DFT results

Within HSE06 with spin–orbit coupling, holes in ScTaO4 in P21/c is found to have a highest power factor over relaxation time (300 K) of 6.3 ×10¹⁰ W/(m K² s), a highest power factor over relaxation time (600 K) of 18 ×10¹⁰ W/(m K² s) and a highest power factor over relaxation time (900 K) of 32 ×10¹⁰ W/(m K² s). Within dielectric-dependent PBE0, Pr$_{0.6}$La$_{0.4}$O$_{1.09}$N$_{0.27}$/4H-SiC (remark: a learned potential made the glass; 4f levels left out) is found to have a calculated insulator gap of 3.316 eV. CHN$_{5}$O$_{3}$ in Cc, No. 9 was studied in HSE06+D3, where its lattice constant a equals 8.020 Å, its lattice constant c equals 6.315 Å, its density equals 1.917 g/cm³, its mean distance to the nearest neighbour equals 1.221 Å and its β of the conventional cell equals 100.2 °. When CHN5O3 (Cc) is measured, a = 7.995, b = 9.14, c = 6.227 Å (single crystal, 173 K, single-crystal X-ray diffraction, on the paper's own axes). Within Boltzmann equation in r2SCAN+rVV10, InGeTe in R-3m (remark: without scattering by electrons) is found to have a ratio of the best direction's lattice thermal conductivity to the worst's at 300 K by the Boltzmann equation in r2SCAN of 7.85, a lattice thermal conductivity in r2SCAN with dispersion forces at 300 K in the worst direction of 1.70 W/(m K) and a mean lattice thermal conductivity at 300 K by the Boltzmann equation in r2SCAN of 9.48 W/(m K). Within HSE06, Si migration by the vacancy mechanism in AlN in P63mc (wurtzite, on Al's site, paired with a vacancy of Al, charge -2) is found to have a migration barrier (within the (0 0 1) plane) of 3.36 eV and a top of the highest hop in which the guest moves of 3.36 eV. Within r²SCAN, Cu$_{6}$In in R$\bar{3}$, No. 148 is found to have a bulk modulus of 135 GPa. Within r²SCAN, CrN$_{5}$Sr$_{6}$ in P6$_{3}$/mcm, No. 193 is found to have an energy above hull of 92 meV/atom, a cohesive energy of 4.00 eV/atom and a density of 4.32 g/cm³. LaZn3Ge in Cmcm was studied in PBEsol, where its density equals 7.26 g/cm³, its energy above competing phases equals -13 meV/atom and its states at Fermi level equals 0.32 per eV per atom. Within Tersoff (force field), ordered Ge$_{0.25}$Si$_{0.75}$ in I$\bar{4}$2d, No. 122 is found to have a lowest optical phonon at the zone centre (negative if imaginary) of 188.1 cm⁻¹. Within r²SCAN, Fe4Co in I4/m is found to have an interband ε2 (0.5 eV) of 24, an interband ε2 (0.75 eV) of 20, an interband ε2 (1 eV) of 23, an interband ε2 (1.25 eV) of 23, an interband ε2 (1.5 eV) of 21 and an interband ε2 (2 eV) of 18. ordered Ga$_{0.5}$Al$_{0.5}$ in P$\bar{1}$, No. 2 was studied in r²SCAN, where its reflectance (450 nm) equals 93 %, its reflectance (550 nm) equals 93 %, its reflectance (633 nm) equals 93 % and its reflectance (650 nm) equals 93 %. CoNi3 in R-3m (+0.8% biaxial strain in the (0001) plane) was studied in r2SCAN+rVV10, where its calculated band gap equals 0.0 eV. EuMo$_{2}$O$_{8}$Tl in P4/nnc, No. 126 was studied in r²SCAN, where its hole mass (in the ab plane) equals 3.9 m_e and its hole mass (along c) equals 3.0 m_e. AsInSr in Pnma, No. 62 was studied in r2SCAN+rVV10, where its elastic constant (C44) equals 28.7 GPa, its elastic constant (C55) equals 25.4 GPa and its elastic constant (C66) equals 24.5 GPa. Within r²SCAN, high cristobalite (silicon dioxide) is found to have an electron density of states mass of 0.61 m_e, an effective density of conduction states at 300 K of 1.2e+19 per cm³, a distance to the next conduction band of 3.54 eV, a hole mass of 1.8 m_e, a hole density of states mass of 11 m_e and an effective density of valence states at 300 K of 9.2e+20 per cm³. Within r2SCAN+rVV10, CrSe3 in P21/c is found to have an electron mass within layers of 0.54 m_e, an electron density of states mass of 2.2 m_e, an effective density of conduction states at 300 K of 8.4e+19 per cm³, a distance to the next conduction band of its spin of 0.07 eV, a hole mass of 1.5 m_e and a hole mass within layers of 1.2 m_e.